First-principles data

According to r2SCAN+rVV10 shifted to the HSE06 gap, Rb2Cu2USe4 (space group C2/m) has a refractive index in the long-wavelength limit of 2.48, an electronic contribution to the dielectric constant of 6.14, a refractive index at 589 nm of 2.91, a birefringence Δn at long wavelengths of 0.333, a 589 nm birefringence of 0.770 and a direct optical absorption onset E_onset at 1 μm⁻¹ of 2.03 eV.
At the r2SCAN level, HfTaAu (space group P4/nmm) shows a ΔEf of -0.36 eV per atom.
At the r2SCAN level, LaAlI₆ (space group P1̄) shows a density of 3.90 g/cm³, an energy above the convex hull of competing phases of 9 meV atom⁻¹ and an atomization energy per atom of 3.16 eV per atom.
According to r2SCAN, SrIn₆Sn₄ (space group P6̄m2) has a minimum indium–tin bond distance d_min of 3.04 Å and a minimum strontium–tin bond distance d_min of 3.66 Å.
At the r2SCAN level, Bi₂O(PO₄) (space group C2/c) shows a Vzz at the P nucleus of -1.39 ×10²¹ V/m² and an EFG asymmetry (P) of 0.56.
According to vdW-DF-cx, 2H-MoSe₂ has a single-crystal elastic constant C33 of 52.5 GPa, a single-crystal elastic constant C44 of 19.2 GPa and a single-crystal elastic constant C66 of 71.2 GPa. As measured, it has a C33 of 54.9 GPa (femtosecond pump-probe), a C44 of 17.75 GPa (Raman spectroscopy) and a C66 of 71 GPa (single crystal, micro-Brillouin light scattering).
At the r2SCAN level, A15 Nb₃Si (space group Pm3̄n) (at T = 600 K) shows a third-order force as a percentage of the second-order force for classical thermal displacements of 22, a Γ_4ph as a percentage of Γ_total for heat-carrying phonons of 12 and an off-diagonal contribution to lattice thermal conductivity in percent of 4.
According to r2SCAN, Li2Sc2Zr5N8 (space group P3m1) has a ΔEf of -1.81 eV per atom.
According to LDA, WIr (space group P4/mmm) has a density of electronic states g(E) within roughly 0.2 eV on either side of the Fermi level of 0.449 states/eV per atom and an average band velocity magnitude at EF of 7.739 10⁵ m/s.
At the r2SCAN level, CuP₄O₁₁ (space group P1̄) shows a stiffness coefficient c11 of 89.6 GPa, a stiffness coefficient c12 of 1.3 GPa, a stiffness coefficient c13 of 15.7 GPa, a stiffness coefficient c22 of 95.4 GPa, a stiffness coefficient c23 of 11.2 GPa and a stiffness coefficient c33 of 74.5 GPa.
According to r2SCAN, CsPb(CO₃)₂ (space group C2/c) has a Pb-6s N(EF) per eV per Pb atom of 0.56, a Pb-6p N(EF) per eV per Pb atom of 0.026, a C-2p N(EF) per eV per C atom of 0.014 and an O-2p N(EF) per eV per O atom of 0.28.
At the r2SCAN with HSE06 band edges level, a missing B atom (V(B)) in NdGa₃(BO₃)₄ (space group R32) (lattice site 9e (0.44, 0, 0.5), growth environment where the defect forms most readily) shows a formation energy for EF in the middle of the band gap of 2.20 eV.
At the r2SCAN with spin–orbit coupling level, ZrSiS (space group P4/nmm) (remark: The undoped crystal's own electrons and holes change the coefficient by 10 μV/K or more up to 10²⁰ per cm³ at 300 K, up to 10²¹ at 600 K and up to 10²¹ at 900 K, and the second set's often at heavier doping and lower temperature too. Those values hang on the overlap, and on giving electrons and holes the same relaxation time. r2SCAN can close a real gap) shows an intrinsic σ/τ along the a axis at 600 K of 190 ×10¹⁸ per Ω m s, an intrinsic σ/τ along the a axis at 900 K of 240 ×10¹⁸ per Ω m s and an undoped electrical conductivity over relaxation time along the c axis at 900 K of 30 ×10¹⁸ per Ω m s.
According to r2SCAN, La₂Mg₄AgAu (space group Amm2) has a calculated band gap with SOC of 0.00 eV.
According to r2SCAN, Ca₂Pd₂Zn₃ (space group C2/m) has an unscreened Drude plasma energy of 4.99 eV, an unscreened plasma energy (minimum over polarisation directions) of 4.15 eV, a lowest plasmon excitation energy of 7.40 eV, a localized surface plasmon resonance quality factor −ε1/ε2 at 633 nm of 1.5, a solar absorptance αs (opaque) of 30 % and a fraction of daylight transmitted by a 10-nm-thick film of 47 %.
According to HSE06, FrMnBr₃ (space group P6₃/mmc) (remark: not the ground state) has a maximum zone-centre vibrational frequency of the computational cell of 219.3 cm-1 and a highest spin moment of any atom of 4.660 μB.